Computed values

According to DFT-PBEsol, AlGa3N4 (P-43m, no. 215) has an orientation-averaged linear thermal expansion coefficient αL(300 K) of 3.656 ppm/°C, a Grüneisen parameter at 300 K of 0.825, a heat capacity at constant pressure (300 K) of 137.44 J/(mol K) and a S at 298.15 K of 119.04 J/(mol K).
At the DFT-r2SCAN level, LaY3P4 (Pm-3m, no. 221) shows an orientation-averaged linear thermal expansion coefficient αL(300 K) of 9.177 ppm/°C, a Grüneisen parameter at 300 K of 1.491, a heat capacity at constant pressure (300 K) of 186.64 J/(mol K) and a S at 298.15 K of 237.28 J/(mol K).
At the DFT-PBEsol level, rock-salt GaTe (Fm-3m) shows an orientation-averaged linear thermal expansion coefficient αL(300 K) of 21.07 ppm/°C, a Grüneisen parameter at 300 K of 2.129, a heat capacity at constant pressure (300 K) of 51.46 J/(mol K) and a S at 298.15 K of 91.46 J/(mol K). Experiment gives GaTe (C2/m) a heat capacity of 48.96 J/(mol K) (298.15 K, adiabatic calorimetry) and a standard entropy of 85.4 J/(mol K) (298 K, calorimetry).
According to DFT-PBEsol, L12 TiIr3 (Pm-3m) has an orientation-averaged linear thermal expansion coefficient αL(300 K) of 6.565 ppm/°C, a Grüneisen parameter at 300 K of 2.286, a heat capacity at constant pressure (300 K) of 97.36 J/(mol K) and a S at 298.15 K of 130.68 J/(mol K).